Calculated properties

1. HfNCl (P3m1): hybrid DFT (HSE06) calculated band gap 4.73 eV; vs measured: HfNCl (β, R-3m): band gap 3.5 eV (indirect, approximate)
2. RbTiO(BO3) (P3): DFT (r2SCAN) density 3.50 g/cm³, energy above competing phases 64 meV/atom, cohesive energy 6.07 eV/atom
3. MgIn2SiP4 (I-42m): DFT (r2SCAN) (remark: without LO-TO splitting) highest zone-center phonon frequency 459 cm-1
4. α-cristobalite SiO2 (P41212), 1.5 GPa: PET-OMAD-S (machine-learned potential) shear modulus (Hill average) 36.13 GPa, Young's modulus (Hill average) 65.18 GPa, elastic constant C11 55.53 GPa, elastic constant C12 10.85 GPa, elastic constant C13 -2.12 GPa, elastic constant C33 43.18 GPa; vs measured: SiO2 (P41212) at ambient pressure: shear modulus 39.1 GPa (single crystal, Brillouin scattering), C11 59.4 GPa (single crystal, Brillouin scattering), C33 42.4 GPa (single crystal, Brillouin scattering); SiO2 (P43212) at ambient pressure: C12 3.8 GPa (Brillouin scattering), C13 -4.4 GPa (Brillouin scattering); SiO2 (low cristobalite, P41212) at ambient pressure: Young's modulus 65 GPa (296 K)
5. solid solution of 5 mol% WS2 in WSe2, Ta-doped at a level of 10^20.61 cm⁻³, after growth at 1100 °C with anion share 0.8: HSE06 defect energies with mass action log10 of the holes per cm³ 20.61, supersaturation -0.167 eV
6. Y2AuIn (P4/mmm): DFT-PBE volume 25.2 Å³/atom
7. Eu2Os2I (P63/mmc): r2SCAN+rVV10 formation energy -0.61 eV/atom
8. BeZnSeTe (P3m1), biaxially strained by +1.5% in the (0001) plane: DFT-PBEsol volume 22.7 Å³/atom
9. GaBP2 (P3m1): DFT-PBEsol shear modulus (Hill average) 81.56 GPa, Young's modulus (Hill average) 196.9 GPa, elastic constant C11 218.2 GPa, elastic constant C12 52.44 GPa, elastic constant C13 41.29 GPa
10. HoAu4 (P21/m): DFT-PBE shear modulus 24 GPa, Young's modulus 68 GPa
11. Na2(NO3)Cl (Pnma): r2SCAN+rVV10 net magnetic moment 0.00 μB/atom
12. La2CCl2 (P-3m1): DFT-PBE volume 29.0 Å³/atom
13. Gd2O3 (P-4m2): HSEsol largest spin moment on one atom 6.845 μB
14. Au3Sc2InO6 (P63/mcm): hybrid DFT (HSE06) calculated least direct gap 2.67 eV
15. L12 LuAl3 (Pm-3m): PET-OMAD-S (machine-learned potential) (remark: without LO-TO splitting) highest zone-center phonon frequency 256 cm-1
16. WC-type MoP, -0.75% uniaxial deformation along [1-100]: PET-OMAD-S (machine-learned potential) volume 14.0 Å³/atom; vs measured: unstrained MoP (P-6m2): volume 14.35 Å³/atom (diffraction)
17. rock-salt LaSe: DFT-PBEsol volume 27.3 Å³/atom; vs measured: volume 27.65 Å³/atom (diffraction)
18. antifluorite Li2Se (Fm-3m), -0.8% uniaxial strain along [001]: DFT (r2SCAN) hole mass (harmonic mean over directions) 0.617 m_e, energy relative to the unstrained cell 0.239 meV/atom, uniaxial stress, positive in tension -0.506 GPa
19. Pb2ZnWO6 (R3m): DFT (r2SCAN) density 9.61 g/cm³, energy above competing phases 47 meV/atom, cohesive energy 4.99 eV/atom
20. Cs4PtH4 (I4/mmm): a learned potential height above the crystal of the lowest other structure that a search finds, as a learned potential alone relaxes both -8 meV per atom
21. Pd2In3Pb (Pmma): a learned potential, quasi-harmonic to first order, on a structure that the potential relaxed and DFT didn't thermal expansion along c at 300 K by a learned potential 14.6 10⁻⁶/K
22. CsFe2P5O16 (Pc): r2SCAN+U formation energy -2.36 eV/atom
23. Mo3Ag (Pm-3m): WC volume 15.5 Å³/atom
24. B33 TiNi (Cmcm): DFT-PBEsol electron-phonon coupling constant λ 0.233, electrons' mean free path at 300 K 7.290 nm
25. L11 CoPt(11-20) slab, film 8.1 angstroms in thickness: PET-OMat-S (machine-learned potential) surface energy 2.19 J/m2
26. LaMnNS (P4/nmm): r2SCAN+rVV10 net magnetic moment 0.00 μB/atom
27. SrPo (Fm-3m): r2SCAN+rVV10 net magnetic moment 0.00 μB/atom
28. Li4Mn2AgAs3 (Imm2): DFT (r2SCAN) calculated band gap 0.67 eV
29. LaRhSi2 (Cmcm): DFT-PBEsol logarithmic mean energy of the phonons that couple 15.9 meV, London penetration depth without defects 56 nm, coherence length without defects 143 nm, spread of the superconducting gap over the Fermi surface 25 %, product of λ and the phonons' mean square energy 300 meV²
30. V2F5 (C2/c): r2SCAN+rVV10 cohesive energy 5.25 eV/atom, states at Fermi level 0.434 per eV per atom
31. Y3Cu2Au (P-3m1): DFT-PBEsol density 7.806 g/cm³, mean distance to the nearest neighbour 2.941 Å, lattice constant a 4.904 Å, lattice constant c 6.034 Å, mean distance from Cu to its 8 nearest neighbours 3.005 Å, mean distance from Au to its 8 nearest neighbours 3.015 Å
32. NbCrMo4N6 (P3m1): DFT-PBEsol calculated band gap 0.00 eV